GGA-PBEsol predicts that WSi (space group P-6m2) has a volume of 14.7 Å³/atom. r2SCAN+rVV10 gives Ba2CaBr6 (space group I4/m) a volume of 32.9 Å³/atom. GFN1-xTB (tight binding) gives Ge7Sn (space group P3m1) a volume of 25.2 Å³/atom. GFN1-xTB (tight binding) predicts that fcc Ir (space group Fm-3m) (+1.2% uniaxial strain along [001]) has a volume of 15.3 Å³/atom. In the lab, unstrained Ir (Fm-3m) shows a volume of 14.15 Å³/atom (diffraction). GGA-PBEsol predicts that zinc-blende CdTe (space group F-43m) has a volume of 34.2 Å³/atom. Measurements on it find a volume of 34.01 Å³/atom (diffraction). MACE-MPA-0+D3(BJ) (machine-learned potential) predicts that B3N2P (space group I-4m2) (+2% biaxial strain in the (100) plane) has a volume of 7.6 Å³/atom. GGA-PBE gives fcc Cu a volume of 12.0 Å³/atom. In the lab, it shows a volume of 11.58 Å³/atom (diffraction). r2SCAN+D4 predicts that FH2ISi (space group P21/m) has a volume of 20.1 Å³/atom. r2SCAN+rVV10 predicts that Rb2AgNbTe4 (space group Fddd) has a volume of 37.4 Å³/atom. GGA-PBEsol predicts that B2PSb (space group P-4m2) has a volume of 14.5 Å³/atom. r2SCAN+D4 predicts that Cl3GaSe4 (space group P1) has a volume of 30.9 Å³/atom. GGA-PBEsol predicts that LuO3Y (space group P3m1) (under biaxial strain of +3.6% in the (0001) plane) has a volume of 13.2 Å³/atom. GGA-PBEsol gives LiF (space group Fm-3m) (at 3 GPa) a volume of 7.8 Å³/atom. Measurements on LiF (Fm-3m) at ambient pressure find a volume of 8.17 Å³/atom (diffraction). GGA-PBE predicts that Ga4N3Sb (space group P-43m) has a volume of 15.8 Å³/atom. r2SCAN+rVV10 predicts that AsCdS3Tl (space group Cmce) has a volume of 24.9 Å³/atom. DFT-LDA gives O4SnTi (space group P-421m) (periodic 4/4 multilayer) a volume of 10.9 Å³/atom. GGA-PBE gives InN2Sc (space group R3m) a volume of 15.3 Å³/atom. r2SCAN+rVV10 predicts that I2NbSe2 (space group P-1) has a volume of 30.3 Å³/atom. r2SCAN+U predicts that LiNi2O4 (space group Imma) has a volume of 9.2 Å³/atom. GGA-PBEsol gives C2NTaZr2 (space group P-3m1) a volume of 11.8 Å³/atom. r²SCAN gives K3IrCl6 (space group P21/c) a volume of 27.8 Å³/atom. r2SCAN+rVV10 gives NiB (space group Cmcm) a volume of 7.8 Å³/atom. As measured, it has a volume of 8.02 Å³/atom (diffraction). r2SCAN+U predicts that FeHNi2O4 (space group Pm) has a volume of 9.2 Å³/atom. PET-OMAD-S (machine-learned potential) predicts that CsCl-type CuY has a volume of 20.1 Å³/atom.